Computed values

formula	symmetry	system	expt.	theory	result
CsLaP4O12	P21, monoclinic	with r2SCAN cell and atomic positions	-	hybrid DFT (HSE06)	calculated lowest direct bandgap 7.18 eV
Rb2PtNpO6	I4/mmm, tetragonal	-	-	hybrid DFT (HSE06)	calculated lowest direct bandgap 0.35 eV
Ca4As2S	I-42d, tetragonal	-	-	hybrid DFT (HSE06)	calculated lowest direct bandgap 2.35 eV; calculated fundamental gap including spin–orbit effects 2.27 eV; crystallographic density D_x 3.28 g/cc; energy above the convex hull of competing phases 21 meV atom⁻¹
BaCeNiS3	Cmcm, orthorhombic	-	-	hybrid DFT (HSE06)	calculated lowest direct bandgap 1.06 eV
C14H12N4	P-1	-	-	r2SCAN+rVV10	calculated lowest direct bandgap 2.78 eV
Fr2LiAlP2	Ibam, orthorhombic	-	-	hybrid DFT (HSE06)	calculated lowest direct bandgap 2.17 eV; calculated fundamental gap including spin–orbit effects 2.01 eV; calculated minimum direct band gap with spin-orbit coupling 2.10 eV
SrCaLa2Sb2Te2	I4/mmm	-	-	DFT (r2SCAN)	calculated lowest direct bandgap 0.24 eV
AgCr(SeO3)2	Pna21	-	-	hybrid DFT (HSE06)	calculated lowest direct bandgap 3.89 eV
(SF3)(BF4)	Pnma, orthorhombic	-	-	hybrid DFT (HSE06)	calculated lowest direct bandgap 7.60 eV; calculated fundamental gap including spin–orbit effects 7.58 eV
ZnGaAlS4	I-4	-	-	hybrid DFT (HSE06)	calculated lowest direct bandgap 4.03 eV; crystallographic density D_x 3.25 g/cc; energy above the convex hull of competing phases 8 meV atom⁻¹
Fr2NaAsF6	Fm-3m, cubic	-	-	hybrid DFT (HSE06)	calculated lowest direct bandgap 6.05 eV; calculated fundamental gap including spin–orbit effects 5.90 eV; calculated minimum direct band gap with spin-orbit coupling 6.03 eV
Na2PbUF8	Pmmm, orthorhombic	-	-	hybrid DFT (HSE06)	calculated lowest direct bandgap 3.60 eV
La2Hf2O5S2	I4/mmm	-	-	hybrid DFT (HSE06)	calculated lowest direct bandgap 3.28 eV; calculated fundamental gap including spin–orbit effects 3.21 eV; calculated minimum direct band gap with spin-orbit coupling 3.21 eV
TlH2PO3	Pna21, orthorhombic	-	-	DFT (r2SCAN)	calculated lowest direct bandgap 4.14 eV; calculated fundamental gap including spin–orbit effects 3.92 eV
CaPb4Te5	I4/mmm	-	-	hybrid DFT (HSE06)	calculated lowest direct bandgap 1.44 eV; calculated fundamental gap including spin–orbit effects 0.46 eV; calculated minimum direct band gap with spin-orbit coupling 0.46 eV
Cs2Ir3Sb3	P63/mcm, hexagonal	-	-	hybrid DFT (HSE06)	calculated lowest direct bandgap 1.20 eV
NaYb2OsO6	Pmn21, orthorhombic	-	-	DFT (r2SCAN)	calculated lowest direct bandgap 0.31 eV; calculated fundamental gap including spin–orbit effects 0.23 eV
cubic perovskite SrTiO3	-	-	smallest direct gap = 3.75 eV (perovskite, ellipsometry), band gap = 3.2 eV (298 K)	GW (G₀W₀@r2SCAN)	calculated lowest direct bandgap 3.98 eV; renormalisation factor Z at the valence-band maximum 0.74; CBM quasiparticle weight Z 0.75; calculated fundamental gap including spin–orbit effects 3.56 eV; calculated minimum direct band gap with spin-orbit coupling 3.95 eV
Cs2BO3	P63/mmc, hexagonal	-	-	hybrid DFT (HSE06)	calculated lowest direct bandgap 2.00 eV
Na2NbBr6	R-3, rhombohedral	-	-	hybrid DFT (HSE06)	calculated lowest direct bandgap 1.52 eV
Fe2TiO5	C2/m, monoclinic	-	Fe2TiO5 (alloy, Cmcm): smallest direct gap = 2.16 eV (diffuse reflectance)	r2SCAN+U	calculated lowest direct bandgap 2.37 eV
C14H12S6	C2/c	-	-	hybrid DFT (HSE06)	calculated lowest direct bandgap 2.97 eV; calculated fundamental gap including spin–orbit effects 2.97 eV
CsCuZrS3	Cmcm	-	band gap = 1.42 eV (diffuse reflectance)	hybrid DFT (HSE06)	calculated lowest direct bandgap 1.57 eV
Li4GeS4	Pnma	-	band gap = 4.13 eV (orthorhombic)	hybrid DFT (HSE06)	calculated lowest direct bandgap 3.72 eV; calculated fundamental gap including spin–orbit effects 3.64 eV
Ba6RhAs2Cl3	C2/m, monoclinic	-	-	hybrid DFT (HSE06)	calculated lowest direct bandgap 2.03 eV; calculated fundamental gap including spin–orbit effects 2.00 eV
CsBaVS4	P21/m, monoclinic	-	-	hybrid DFT (HSE06)	calculated lowest direct bandgap 2.60 eV; calculated fundamental gap including spin–orbit effects 2.48 eV
K2CdPt2O6	C2/m, monoclinic	-	-	hybrid DFT (HSE06)	calculated lowest direct bandgap 3.41 eV; calculated fundamental gap including spin–orbit effects 3.17 eV; calculated minimum direct band gap with spin-orbit coupling 3.39 eV
K2CeBiS4	P2/m	-	-	hybrid DFT (HSE06)	calculated lowest direct bandgap 2.84 eV
Zr2ON2	P1, triclinic	-	-	DFT (r2SCAN)	calculated lowest direct bandgap 2.17 eV
AlThSbO6	P312, trigonal	-	-	hybrid DFT (HSE06)	calculated lowest direct bandgap 5.92 eV; calculated fundamental gap including spin–orbit effects 5.60 eV; calculated minimum direct band gap with spin-orbit coupling 5.80 eV
Ba2LaVO6	Fm-3m, cubic	-	-	hybrid DFT (HSE06)	calculated lowest direct bandgap 2.97 eV; calculated fundamental gap including spin–orbit effects 2.92 eV
Mo2O5	C2/c, monoclinic	-	-	hybrid DFT (HSE06)	calculated lowest direct bandgap 1.34 eV; crystallographic density D_x 4.30 g/cc